First-principles data

crystal; space group; system; method; remark; calculated E_gap [eV]; expt.
defect chalcopyrite Ga₂HgS₄; I4̄, #82; -; r²SCAN+rVV10; -; 2.07; band gap 2.79 eV (indirect)
HoCs₃Sb₂; Ibam, #72; -; hybrid DFT (HSE06); 4f levels left out; 1.41; -
Sn₂SiS₄; P2₁/m, #11; -; r²SCAN+rVV10; -; 1.60; Sn2SiS4 (monoclinic, P21/c): band gap 2.0 eV
Pr3IrO7; Cmcm; -; hybrid DFT (HSE06); 4f levels left out; 1.37; optical gap 0.5 eV (roughly, at room temperature, from the optical conductivity, on a single crystal)
Pa₂YNa₃Te₆; C2/m, #12; -; hybrid DFT (HSE06); -; 0.00; -
NaScS2; R-3m; -; GW (G0W0 from r²SCAN); -; 3.45; -
SmK₃Si₂O₇; P6₃/mcm, #193; -; DFT (r2SCAN); 4f levels left out; 4.17; -
γ-Ti3O5; C2/c; -3.6% uniaxial strain along [100]; DFT (r2SCAN); -; 0.00; unstrained Ti3O5 (C2/m): band gap 0.3 eV (single crystal, 295 K, onset of optical conductivity from polarized reflectivity)
Pd₈Mn₂Nb; C2/m, #12; -; DFT (r2SCAN); -; 0.00; -
L10 AgAu; P4/mmm; -; hybrid DFT (HSE06); -; 0.00; -
Ga₄P₂BiSb; P4̄m2, #115; -; MS0; -; 0.00; -
Y₃Rb₂BO₄N₂; R3̄m, #166; -; DD-r²SCANH with spin-orbit coupling; -; 5.41; -
Zn₂AgZr; P4/mmm, #123; -; DFT-PBEsol; -; 0.00; -
Pb3As2Te2S4; R-3m; -; hybrid DFT (HSE06); -; 0.61; -
InRh₃Mg₂; Cmmm, #65; (100) surface plane, film thickness 11.0 Å; hybrid DFT (HSE06); -; 0.00; -
W₃VTa₂; P4/mmm, #123; (110) surface plane, film thickness 8.9 Å; HSE12s; -; 0.00; -